Calculations on Ti$_{2}$WMoS$_{2}$Se$_{6}$ in No. 25 ((010) in-plane biaxial strain of -2%) with PBEsol+DMFT yield a Sommerfeld coefficient γ of 13.52 mJ/(mol K²).
Calculations on stoichiometric Pt$_{2}$In$_{3}$ with DFT (r2SCAN) yield a relative volume change upon formation from the pure elements of -8.05 %, an enthalpy of formation of -289.5 kJ/mol, an energy relative to the lowest-energy decomposition products of 0.70 kJ/mol, an elastic modulus of 126 GPa, a bulk modulus B of 128 GPa and a shear modulus (μ) of 47 GPa.
Experiment gives Pt (Fm-3m) a linear thermal expansion coefficient of 9 10⁻⁶/K (at STP), a Grüneisen parameter of 2.54 (derived from expansion, compressibility and heat capacity), a heat capacity of 26.1 J/(mol K) (fcc, 293 K) and a standard entropy of 41.63 J/(mol K) (fcc, 298 K). Calculations on fcc platinum (Pt) with DFT (r2SCAN) yield a directionally averaged linear coefficient of thermal expansion (CTE) at 300 K of 9.169 ×10⁻⁶ K⁻¹, a Gruneisen gamma at 300 K of 2.750, a C$_{p}$ at 300 K of 25.92 J/(mol K) and an absolute entropy at 298.15 K of 42.12 J/(mol K).
Calculations on Ce$_{2}$BiSbTe$_{2}$ in No. 115 with r2SCAN+rVV10 yield a formation energy relative to the convex hull of 0.0 meV atom⁻¹, an atomisation energy per atom of 4.53 eV/atom, a DOS(E$_{F}$) of 0.49 per eV per atom, a γ$_{bare}$ of 6.96 mJ/(mol K²), a crystal density of 7.77 g/cm3 and a formation energy with SOC of -1.348 eV/atom.
With DFT (r2SCAN), we obtain for Cu7In3 with Pt on 14 of 28 Cu sites and Pb on 5 of 12 In sites (remark: it fails the test of stability) a relative volume change upon formation from the pure elements of -7.96 %, an enthalpy of formation of -0.240 eV/atom and an energy relative to the lowest-energy decomposition products of 0.081 eV/atom.
Calculations on V$_{2}$MoCr in No. 166 with DFT (r2SCAN) yield a formation energy relative to the convex hull of 61 meV atom⁻¹, an atomisation energy per atom of 4.63 eV/atom, a DOS(E$_{F}$) of 0.77 per eV per atom, a γ$_{bare}$ of 7.28 mJ/(mol K²) and a crystal density of 7.65 g/cm3.
With DFT (r2SCAN), we obtain for Sr$_{3}$CdPtO$_{6}$ in No. 167 a vibrational contribution to the entropy at 50 K of 20 J/(mol K), a vibrational contribution to the entropy at 100 K of 75 J/(mol K), a vibrational contribution to the entropy at 200 K of 183 J/(mol K), a vibrational contribution to the entropy at 298 K of 267 J/(mol K), a vibrational contribution to the entropy at 600 K of 441 J/(mol K) and a vibrational contribution to the entropy at 1000 K of 576 J/(mol K).
With DFT (r2SCAN), we obtain for YNiSb$_{2}$ in No. 129 a formation energy relative to the convex hull of 73 meV atom⁻¹, an atomisation energy per atom of 4.22 eV/atom, a DOS(E$_{F}$) of 0.54 per eV per atom, a γ$_{bare}$ of 5.12 mJ/(mol K²), a crystal density of 7.29 g/cm3 and a formation energy with SOC of -0.753 eV/atom.
With DFT (r2SCAN), we obtain for Ti5Mo4Zn in P4/mmm a formation energy relative to the convex hull of 74 meV atom⁻¹, an atomisation energy per atom of 4.82 eV/atom, a DOS(E$_{F}$) of 1.38 per eV per atom, a γ$_{bare}$ of 32.6 mJ/(mol K²) and a crystal density of 7.28 g/cm3.
Calculations on YBiSe$_{3}$ in No. 160 with r2SCAN+rVV10 yield a vibrational contribution to the entropy at 50 K of 32.5 J/(mol K), a vibrational contribution to the entropy at 100 K of 85.0 J/(mol K), a vibrational contribution to the entropy at 200 K of 159.5 J/(mol K), a vibrational contribution to the entropy at 298 K of 206.5 J/(mol K), a vibrational contribution to the entropy at 600 K of 292.5 J/(mol K) and a vibrational contribution to the entropy at 1000 K of 355.5 J/(mol K).
Calculations on RbPt3 in Pmmn with DFT (r2SCAN) yield a formation energy relative to the convex hull of 37 meV atom⁻¹, an atomisation energy per atom of 4.62 eV/atom, a DOS(E$_{F}$) of 0.57 per eV per atom, a γ$_{bare}$ of 5.36 mJ/(mol K²), a crystal density of 10.31 g/cm3 and a formation energy with SOC of -0.145 eV/atom.
Calculations on Ta7Co in Im-3m (on the lattice of V7Co) with PBEsol+DMFT yield a Sommerfeld coefficient γ of 9.984 mJ/(mol K²).
Calculations on FeCoC in No. 10 (superlattice, 1/1 stacking) with PBEsol+DMFT yield a Sommerfeld coefficient γ of 18.357 mJ/(mol K²).
Calculations on Y$_{6}$RhSe$_{3}$S$_{2}$ in No. 12 with DFT (r2SCAN) yield a formation energy relative to the convex hull of 9 meV atom⁻¹, an atomisation energy per atom of 5.55 eV/atom, a DOS(E$_{F}$) of 0.40 per eV per atom, a γ$_{bare}$ of 11.3 mJ/(mol K²) and a crystal density of 5.60 g/cm3.
In the lab, unstrained PdCoO2 (R-3m) shows a Sommerfeld coefficient of 1.28 mJ/(mol K²). With PBEsol+DMFT, we obtain for delafossite PdCoO$_{2}$ (shear strain of +3.6% between the [11$\bar{2}$0] and [0001] directions) a Sommerfeld coefficient γ of 1.412 mJ/(mol K²).
With r2SCAN+rVV10, we obtain for (TiO$_{2}$)$_{0.39}$(SiO$_{2}$)$_{0.37}$(HfO$_{2}$)$_{0.24}$ glass (remark: a learned potential made the glass) a S$_{vib}$ at T = 300 K of 2.02 k_B per atom and a ZPE of 84.3 meV atom⁻¹.
With DFT (r2SCAN), we obtain for La$_{4}$PtSi$_{3}$ in No. 25 a formation energy relative to the convex hull of 47 meV atom⁻¹, an atomisation energy per atom of 5.31 eV/atom, a DOS(E$_{F}$) of 0.62 per eV per atom, a γ$_{bare}$ of 11.60 mJ/(mol K²), a crystal density of 6.65 g/cm3 and a formation energy with SOC of -0.884 eV/atom.
Calculations on Si$_{54}$N$_{46}$ glass (2.782 g/cc) with r2SCAN+rVV10 (remark: a learned potential made the glass) yield a S$_{vib}$ at T = 300 K of 1.44 k_B per atom and a ZPE of 97.9 meV atom⁻¹.
Calculations on SrCa$_{4}$Ag$_{5}$ in No. 123 with DFT (r2SCAN) yield a formation energy relative to the convex hull of 39 meV atom⁻¹, an atomisation energy per atom of 2.71 eV/atom, a DOS(E$_{F}$) of 0.73 per eV per atom, a γ$_{bare}$ of 17.2 mJ/(mol K²) and a crystal density of 5.05 g/cm3.
Calculations on LuFeGa$_{5}$ in No. 123 with PBEsol+DMFT yield a Sommerfeld coefficient γ of 8.673 mJ/(mol K²).
Calculations on Sc2Si in Pnma with DFT (r2SCAN) yield a formation energy relative to the convex hull of 58 meV atom⁻¹, an atomisation energy per atom of 4.90 eV/atom, a DOS(E$_{F}$) of 0.45 per eV per atom, a γ$_{bare}$ of 3.21 mJ/(mol K²) and a crystal density of 3.19 g/cm3.
Calculations on Zr$_{2}$TiC$_{3}$ in No. 164 with r2SCAN+DMFT at 600 K with a fixed double counting yield a magnetic-ion share of the DMFT DOS at the gap edge where that share is smaller (0 if gapless or if a wide band sets the gap) of 0.00 % and an electronic heat capacity coefficient by DMFT of 1.890 mJ/(mol K²).
With r2SCAN+rVV10, we obtain for Rb3PaNp2Te6 in C2/m a formation energy relative to the convex hull of 10 meV atom⁻¹, an atomisation energy per atom of 4.18 eV/atom, a DOS(E$_{F}$) of 0.48 per eV per atom, a γ$_{bare}$ of 13.7 mJ/(mol K²), a crystal density of 6.22 g/cm3 and a formation energy with SOC of -1.258 eV/atom.
Calculations on TaMn in No. 221 with r2SCAN, harmonic, at constant volume yield a C$_{v}$ (r2SCAN, harmonic, T = 298 K) of 45.6 J/(mol K).